| Compound | Space group | experiment | Method | Result |
|---|---|---|---|---|
| Al$_{11}$CuY | No. 12 | - | r2SCAN | principal EFG component V$_{zz}$ at the Y site 1.47 ×10²¹ V/m²; Y quadrupolar asymmetry parameter η$_Q$ 0.74; principal EFG component V$_{zz}$ at the Cu site -0.47 ×10²¹ V/m²; Cu quadrupolar asymmetry parameter η$_Q$ 0.11; magnitude of the Cu quadrupole coupling constant 2.51 MHz; position of the highest-frequency peak in the copper NQR spectrum 1.26 MHz |
| BaCo$_2$O$_{14}$P$_4$ | No. 2 | - | r2SCAN+U | principal EFG component V$_{zz}$ at the Ba site 14.5 ×10²¹ V/m²; Ba quadrupolar asymmetry parameter η$_Q$ 0.62; magnitude of the Ba quadrupole coupling constant 82.8 MHz; position of the highest-frequency peak in the barium NQR spectrum 44.0 MHz; principal EFG component V$_{zz}$ at the Co site 21.2 ×10²¹ V/m²; Co quadrupolar asymmetry parameter η$_Q$ 0.27 |
| Al$_2$CdO$_6$Te | No. 15 | - | r2SCAN | principal EFG component V$_{zz}$ at the Te site -35.5 ×10²¹ V/m²; Te quadrupolar asymmetry parameter η$_Q$ 0.55 |
| Ga$_2$ScZn | No. 123 | - | r2SCAN | principal EFG component V$_{zz}$ at the Sc site -0.02 ×10²¹ V/m²; principal EFG component V$_{zz}$ at the Zn site 2.48 ×10²¹ V/m²; Zn quadrupolar asymmetry parameter η$_Q$ 0.00; magnitude of the Zn quadrupole coupling constant 7.31 MHz; position of the highest-frequency peak in the zinc NQR spectrum 2.19 MHz; principal EFG component V$_{zz}$ at the Ga site 6.84 ×10²¹ V/m² |
| PbGa2Br2Cl2 | C2/m | - | r2SCAN+rVV10 | principal EFG component V$_{zz}$ at the Pb site 5.62 ×10²¹ V/m²; Pb quadrupolar asymmetry parameter η$_Q$ 0.28; principal EFG component V$_{zz}$ at the Ga site 1.73 ×10²¹ V/m²; Ga quadrupolar asymmetry parameter η$_Q$ 0.98; magnitude of the Ga quadrupole coupling constant 7.14 MHz; position of the highest-frequency peak in the gallium NQR spectrum 4.10 MHz |
| AsBa$_2$BiPd$_6$ | No. 166 | - | r2SCAN | principal EFG component V$_{zz}$ at the Ba site -1.55 ×10²¹ V/m²; Ba quadrupolar asymmetry parameter η$_Q$ 0.00; magnitude of the Ba quadrupole coupling constant 8.82 MHz; position of the highest-frequency peak in the barium NQR spectrum 4.41 MHz; principal EFG component V$_{zz}$ at the Bi site -20.2 ×10²¹ V/m²; Bi quadrupolar asymmetry parameter η$_Q$ 0.00 |
| hcp Zn | No. 194 | quadrupole coupling 12.34 MHz (for Zn, for ⁶⁷Zn, at 4.2 K, by Mössbauer spectroscopy, on a polycrystal) | r2SCAN | principal EFG component V$_{zz}$ at the Zn site 4.07 ×10²¹ V/m²; Zn quadrupolar asymmetry parameter η$_Q$ 0.00; magnitude of the Zn quadrupole coupling constant 12.0 MHz; position of the highest-frequency peak in the zinc NQR spectrum 3.60 MHz |
| BaPdPtGe2 | I-4m2 | - | r2SCAN | principal EFG component V$_{zz}$ at the Ba site -7.79 ×10²¹ V/m²; Ba quadrupolar asymmetry parameter η$_Q$ 0.00; magnitude of the Ba quadrupole coupling constant 44.4 MHz; position of the highest-frequency peak in the barium NQR spectrum 22.2 MHz; principal EFG component V$_{zz}$ at the Pd site 4.14 ×10²¹ V/m²; Pd quadrupolar asymmetry parameter η$_Q$ 0.00 |
| Y2Sc4Au3C3 | C2/c | - | r2SCAN | principal EFG component V$_{zz}$ at the Y site 1.83 ×10²¹ V/m²; Y quadrupolar asymmetry parameter η$_Q$ 0.09 |
| BaBiO$_{14}$P$_4$Rb$_3$ | No. 4 | - | r2SCAN | principal EFG component V$_{zz}$ at the Ba site -8.82 ×10²¹ V/m²; Ba quadrupolar asymmetry parameter η$_Q$ 0.97; magnitude of the Ba quadrupole coupling constant 50.3 MHz; position of the highest-frequency peak in the barium NQR spectrum 28.9 MHz; principal EFG component V$_{zz}$ at the Bi site -15.0 ×10²¹ V/m²; Bi quadrupolar asymmetry parameter η$_Q$ 0.63 |
| I$_5$Li$_2$Mn | No. 8 | - | r2SCAN+U+rVV10 | principal EFG component V$_{zz}$ at the Li site -0.031 ×10²¹ V/m²; Li quadrupolar asymmetry parameter η$_Q$ 0.57; magnitude of the Li quadrupole coupling constant 0.030 MHz; position of the highest-frequency peak in the lithium NQR spectrum 0.016 MHz; principal EFG component V$_{zz}$ at the Mn site 1.25 ×10²¹ V/m²; Mn quadrupolar asymmetry parameter η$_Q$ 0.12 |
| La$_3$Rh$_2$ | No. 164 | - | r2SCAN | principal EFG component V$_{zz}$ at the Rh site -3.19 ×10²¹ V/m²; Rh quadrupolar asymmetry parameter η$_Q$ 0.00 |
| Li4 Pd1 Rh1 Tl2 | P-4m2 | - | r2SCAN | principal EFG component V$_{zz}$ at the Rh site -0.51 ×10²¹ V/m²; Rh quadrupolar asymmetry parameter η$_Q$ 0.00; principal EFG component V$_{zz}$ at the Pd site 0.53 ×10²¹ V/m²; Pd quadrupolar asymmetry parameter η$_Q$ 0.00; magnitude of the Pd quadrupole coupling constant 8.39 MHz; position of the highest-frequency peak in the palladium NQR spectrum 2.52 MHz |
| K$_2$S$_9$Sb$_2$Y$_2$ | No. 32 | - | r2SCAN | principal EFG component V$_{zz}$ at the K site 0.37 ×10²¹ V/m²; K quadrupolar asymmetry parameter η$_Q$ 1; magnitude of the K quadrupole coupling constant 0.544 MHz; position of the highest-frequency peak in the potassium NQR spectrum 0.314 MHz; principal EFG component V$_{zz}$ at the Y site 2.24 ×10²¹ V/m²; Y quadrupolar asymmetry parameter η$_Q$ 0.64 |
| LiNiScF6 | P42nm | - | r2SCAN+U | principal EFG component V$_{zz}$ at the Li site -0.047 ×10²¹ V/m²; Li quadrupolar asymmetry parameter η$_Q$ 0.46; magnitude of the Li quadrupole coupling constant 0.046 MHz; position of the highest-frequency peak in the lithium NQR spectrum 0.024 MHz; principal EFG component V$_{zz}$ at the Ni site -0.77 ×10²¹ V/m²; Ni quadrupolar asymmetry parameter η$_Q$ 0.31 |
| Ag$_2$Cl$_6$HgNa$_2$ | No. 12 | - | r2SCAN+rVV10 | principal EFG component V$_{zz}$ at the Na site 0.113 ×10²¹ V/m²; Na quadrupolar asymmetry parameter η$_Q$ 0.25; magnitude of the Na quadrupole coupling constant 0.284 MHz; position of the highest-frequency peak in the sodium NQR spectrum 0.144 MHz; principal EFG component V$_{zz}$ at the Ag site -3.44 ×10²¹ V/m²; Ag quadrupolar asymmetry parameter η$_Q$ 0.19 |
| TiNiSi-type GeMnNi | - | - | r2SCAN | principal EFG component V$_{zz}$ at the Mn site -1.95 ×10²¹ V/m²; Mn quadrupolar asymmetry parameter η$_Q$ 0.05; magnitude of the Mn quadrupole coupling constant 15.5 MHz; position of the highest-frequency peak in the manganese NQR spectrum 4.66 MHz; principal EFG component V$_{zz}$ at the Ni site 0.77 ×10²¹ V/m²; Ni quadrupolar asymmetry parameter η$_Q$ 0.89 |
| Sc8NSe3S3 | R-3m | - | r2SCAN | principal EFG component V$_{zz}$ at the S site 1.42 ×10²¹ V/m²; S quadrupolar asymmetry parameter η$_Q$ 0.48; magnitude of the S quadrupole coupling constant 2.38 MHz; position of the highest-frequency peak in the sulfur NQR spectrum 1.23 MHz |
| Pd$_8$Sb$_2$Te | No. 12 | - | r2SCAN | principal EFG component V$_{zz}$ at the Sb site 4.88 ×10²¹ V/m²; Sb quadrupolar asymmetry parameter η$_Q$ 0.70; magnitude of the Sb quadrupole coupling constant 64.1 MHz; position of the highest-frequency peak in the antimony NQR spectrum 17.8 MHz |
| HfZr8Co2 | P-1 | - | r2SCAN | principal EFG component V$_{zz}$ at the Hf site -14.4 ×10²¹ V/m²; Hf quadrupolar asymmetry parameter η$_Q$ 0.77; magnitude of the Hf quadrupole coupling constant 1172 MHz; position of the highest-frequency peak in the hafnium NQR spectrum 235 MHz; principal EFG component V$_{zz}$ at the Co site -4.71 ×10²¹ V/m²; Co quadrupolar asymmetry parameter η$_Q$ 0.99 |
| ordered LiBr$_{0.5}$Cl$_{0.5}$ | No. 156 | - | r2SCAN | principal EFG component V$_{zz}$ at the Br site 2.06 ×10²¹ V/m²; Br quadrupolar asymmetry parameter η$_Q$ 0.00; magnitude of the Br quadrupole coupling constant 15.4 MHz; position of the highest-frequency peak in the bromine NQR spectrum 7.70 MHz; principal EFG component V$_{zz}$ at the Cl site -1.01 ×10²¹ V/m²; Cl quadrupolar asymmetry parameter η$_Q$ 0.00 |
| BaSr5Ca6 | Immm | - | r2SCAN | principal EFG component V$_{zz}$ at the Ba site -1.83 ×10²¹ V/m²; Ba quadrupolar asymmetry parameter η$_Q$ 0.54; magnitude of the Ba quadrupole coupling constant 10.4 MHz; position of the highest-frequency peak in the barium NQR spectrum 5.47 MHz |
| AlGa$_2$Zr | No. 119 | - | r2SCAN | principal EFG component V$_{zz}$ at the Zr site -2.04 ×10²¹ V/m²; Zr quadrupolar asymmetry parameter η$_Q$ 0.00; magnitude of the Zr quadrupole coupling constant 8.69 MHz; position of the highest-frequency peak in the zirconium NQR spectrum 2.61 MHz; principal EFG component V$_{zz}$ at the Al site -1.41 ×10²¹ V/m²; Al quadrupolar asymmetry parameter η$_Q$ 0.00 |
| Zr5In2C3 | R-3m | - | r2SCAN | principal EFG component V$_{zz}$ at the In site -26.6 ×10²¹ V/m²; In quadrupolar asymmetry parameter η$_Q$ 0.00; magnitude of the In quadrupole coupling constant 497 MHz; position of the highest-frequency peak in the indium NQR spectrum 82.9 MHz |
| Ag$_6$MgZn$_{12}$ | No. 166 | - | r2SCAN | principal EFG component V$_{zz}$ at the Mg site -0.85 ×10²¹ V/m²; Mg quadrupolar asymmetry parameter η$_Q$ 0.00; magnitude of the Mg quadrupole coupling constant 4.09 MHz; position of the highest-frequency peak in the magnesium NQR spectrum 1.23 MHz; principal EFG component V$_{zz}$ at the Ag site -2.99 ×10²¹ V/m²; Ag quadrupolar asymmetry parameter η$_Q$ 0.47 |
| Co2Ru2Ir5 | P-1 | - | r2SCAN | principal EFG component V$_{zz}$ at the Co site -1.28 ×10²¹ V/m²; Co quadrupolar asymmetry parameter η$_Q$ 0.86; magnitude of the Co quadrupole coupling constant 13.0 MHz; position of the highest-frequency peak in the cobalt NQR spectrum 2.57 MHz; principal EFG component V$_{zz}$ at the Ru site 1.79 ×10²¹ V/m² |
| Ni$_8$SbSn$_2$ | No. 71 | - | r2SCAN | principal EFG component V$_{zz}$ at the Sn site -8.75 ×10²¹ V/m²; Sn quadrupolar asymmetry parameter η$_Q$ 0.15; principal EFG component V$_{zz}$ at the Sb site -5.87 ×10²¹ V/m²; Sb quadrupolar asymmetry parameter η$_Q$ 0.35; magnitude of the Sb quadrupole coupling constant 77.1 MHz; position of the highest-frequency peak in the antimony NQR spectrum 22.6 MHz |
| AuNaSe$_2$Sr | No. 13 | - | r2SCAN+rVV10 | principal EFG component V$_{zz}$ at the Na site -0.56 ×10²¹ V/m²; Na quadrupolar asymmetry parameter η$_Q$ 0.79; magnitude of the Na quadrupole coupling constant 1.40 MHz; position of the highest-frequency peak in the sodium NQR spectrum 0.770 MHz; principal EFG component V$_{zz}$ at the Sr site 2.73 ×10²¹ V/m²; Sr quadrupolar asymmetry parameter η$_Q$ 0.27 |
| CGaHf$_2$ | No. 160 | - | r2SCAN | principal EFG component V$_{zz}$ at the Ga site -16.7 ×10²¹ V/m²; Ga quadrupolar asymmetry parameter η$_Q$ 0.00; magnitude of the Ga quadrupole coupling constant 69.1 MHz; position of the highest-frequency peak in the gallium NQR spectrum 34.5 MHz; principal EFG component V$_{zz}$ at the C site 0.34 ×10²¹ V/m²; C quadrupolar asymmetry parameter η$_Q$ 0.00 |
| Ce$_2$HRh$_6$ | No. 225 | - | r2SCAN | principal EFG component V$_{zz}$ at the Ce site 0.00 ×10²¹ V/m²; principal EFG component V$_{zz}$ at the Rh site -6.90 ×10²¹ V/m²; Rh quadrupolar asymmetry parameter η$_Q$ 0.00; principal EFG component V$_{zz}$ at the H site 0.00 ×10²¹ V/m² |
| YTiMnGe2 | I-4m2 | - | r2SCAN | principal EFG component V$_{zz}$ at the Mn site 2.66 ×10²¹ V/m²; Mn quadrupolar asymmetry parameter η$_Q$ 0.00; magnitude of the Mn quadrupole coupling constant 21.2 MHz; position of the highest-frequency peak in the manganese NQR spectrum 6.36 MHz; principal EFG component V$_{zz}$ at the Ge site 7.94 ×10²¹ V/m²; Ge quadrupolar asymmetry parameter η$_Q$ 0.88 |
| Au$_5$La$_8$Ru | No. 82 | - | r2SCAN | principal EFG component V$_{zz}$ at the Ru site -21.1 ×10²¹ V/m²; Ru quadrupolar asymmetry parameter η$_Q$ 0.00; magnitude of the Ru quadrupole coupling constant 235 MHz; position of the highest-frequency peak in the ruthenium NQR spectrum 70.4 MHz |